DFT results

Compound, Space group, Theory, Result, experimental value
sodium hexachlorotitanate(III), "P21/c, monoclinic", hybrid DFT (HSE06), optical dielectric constant 2.82; refractive index n 1.68; birefringence magnitude 0.017; reflectivity below the band gap 0.064; αel 20.7 Å³ per formula unit, -
barium tetratitanate, "Pmmn, orthorhombic", hybrid DFT (HSE06), optical dielectric constant 4.75; refractive index n 2.18; birefringence magnitude 0.064; reflectivity below the band gap 0.138; αel 23.1 Å³ per formula unit, "refractive index 2.41 (orthorhombic, at 589 nm, middle principal value)"
samarium formate, "R3m, rhombohedral", DFT (r2SCAN), optical dielectric constant 2.95; ionic dielectric constant 3.95; refractive index n 1.72; birefringence magnitude 0.015; reflectivity below the band gap 0.070; αel 12.0 Å³ per formula unit, -
Ba3SrTa2O9, "P63/mmc, hexagonal", hybrid DFT (HSE06), optical dielectric constant 3.53; refractive index n 1.88; birefringence magnitude 0.083; reflectivity below the band gap 0.093; αel 27.2 Å³ per formula unit, -
Sr3DyRhO6, "R-3c, rhombohedral", hybrid DFT (HSE06), optical dielectric constant 4.12; refractive index n 2.03; birefringence magnitude 0.165; reflectivity below the band gap 0.115; αel 19.0 Å³ per formula unit, -
ε-indium monoselenide, -, r2SCAN and r2SCAN+rVV10, optical dielectric constant 7.23; ionic dielectric constant 2.47; refractive index n 2.69; birefringence magnitude 0.066; reflectivity below the band gap 0.209; αel 9.48 Å³ per formula unit, "InSe (layered, R3m): electronic permittivity 7 (along c, reflectivity)"
BiMn2O5, Pbam, HSE06+D3, optical dielectric constant 6.19, -
strontium chlorovanadate, "P63/m, hexagonal", hybrid DFT (HSE06), optical dielectric constant 3.23; refractive index n 1.80; birefringence magnitude 0.012; reflectivity below the band gap 0.081; αel 33.6 Å³ per formula unit, -